* barium monoaluminate (BaAl$_2$O$_4$) in P$\bar{3}$1m, #162: r²SCAN, harmonic high-to-low edge ratio of the lowest-lying vibrational band gap at the r2SCAN level (1 if no gap opens) 1.05, phonon zero-point energy computed with the r2SCAN functional 77.3 meV per atom, entropy of lattice vibrations at 298 K at the r2SCAN level 134.4 J/(mol K) [expt.: BaAl2O4 (hexagonal, P63): standard entropy 148.5 J/(mol K) (298 K)]
* marcasite-type FeSe2 in Pnnm, at 2 GPa: PBEsol lowest zone-center optical phonon frequency (negative if imaginary) 150.8 1/cm, linear CTE α$_{avg}$ (300 K) 7.873 ppm/K, mode-averaged Grüneisen parameter at T = 300 K 1.483, C$_p$(300 K) 67.86 J/(mol K), entropy S at T = 298.15 K 75.12 J/(mol K) [expt.: FeSe2 (Pnnm) at ambient pressure: heat capacity 72.9 J/(mol K) (298.15 K, quoted from a thermodynamic data assessment), standard entropy 86.82 J/(mol K) (298 K)]
* AmNp$_3$O$_8$ in R$\bar{3}$m, #166: r2SCAN hull distance 6 meV per atom, cohesion energy 6.73 eV atom⁻¹, DOS at the Fermi level 0.67 per eV per atom, band value of the electronic specific heat coefficient 18.8 mJ/(mol K²), crystal density 11.33 g cm⁻³, energy of formation including the spin-orbit interaction -3.584 eV atom⁻¹
* Zn$_5$Ag$_3$ in Cmmm, #65: r2SCAN hull distance 32 meV per atom, cohesion energy 2.01 eV atom⁻¹, DOS at the Fermi level 0.21 per eV per atom, band value of the electronic specific heat coefficient 3.92 mJ/(mol K²), crystal density 8.91 g cm⁻³